Calculated properties

Compound  Symmetry  Theory  Result  experiment
Ni2Pt3Zn  No. 123  r2SCAN  G 85.6 GPa; elastic modulus (E) 226 GPa; ν 0.32; calculated density 15.8 g cm⁻³; B 212 GPa; A^U 0.60  -
MgIn5O8  No. 216  r2SCAN  G 52 GPa; elastic modulus (E) 140 GPa  -
Y3In4  No. 148  r2SCAN  G 21 GPa; elastic modulus (E) 56 GPa  -
NbVPd6  No. 123  r2SCAN  G 89.7 GPa; elastic modulus (E) 233 GPa; ν 0.30; calculated density 10.8 g cm⁻³; B 191 GPa; A^U 0.41  -
KHgF3  No. 221  r2SCAN  G 13.6 GPa; elastic modulus (E) 38.0 GPa; ν 0.39; calculated density 5.34 g cm⁻³; B 60.2 GPa; A^U 3.5  -
Cs4InI5  P4  r²SCAN+rVV10  G 8 GPa; elastic modulus (E) 21 GPa  -
Ti3Pd4  I4/mmm  r2SCAN  G 36 GPa; elastic modulus (E) 102 GPa  -
Ni47AuGe16  No. 139  r2SCAN  G 92 GPa; elastic modulus (E) 241 GPa  -
cubic SrTiO3  No. 221  r2SCAN  G 122 GPa; elastic modulus (E) 302 GPa  shear modulus = 117 GPa (cubic perovskite), Young's modulus = 285 GPa
Sr5Ga6  No. 65  r2SCAN  G 21.6 GPa; elastic modulus (E) 53.7 GPa; ν 0.24; calculated density 4.34 g cm⁻³; B 34.2 GPa; A^U 0.43  -
Sc3CuSn3  No. 12  r2SCAN  G 36.8 GPa; elastic modulus (E) 95.6 GPa; ν 0.30; calculated density 6.05 g cm⁻³; B 80.0 GPa; A^U 0.98  -
InCrZrS3  No. 63  r2SCAN  G 26.7 GPa; elastic modulus (E) 66.3 GPa; ν 0.24; calculated density 4.64 g cm⁻³; B 38.5 GPa; A^U 1.8  -
cotunnite-type ThS2  -  r2SCAN  G 37.0 GPa; elastic modulus (E) 98.4 GPa; ν 0.33; calculated density 7.24 g cm⁻³; B 95.5 GPa; A^U 0.44  density = 7.31 g/cm³ (PbCl2 type, pycnometry), bulk modulus = 195 GPa
C11H18N4S3  P21  r²SCAN+rVV10  G 5.3 GPa; elastic modulus (E) 13.8 GPa; ν 0.29; calculated density 1.48 g cm⁻³; B 10.8 GPa; A^U 1.3  -
NbV3O8  Amm2  r²SCAN+U  G 98 GPa; elastic modulus (E) 253 GPa  -
Ca3YMg4  No. 123  r2SCAN  G 18.5 GPa; elastic modulus (E) 46.1 GPa; ν 0.25; calculated density 2.10 g cm⁻³; B 30.1 GPa; A^U 2.6  -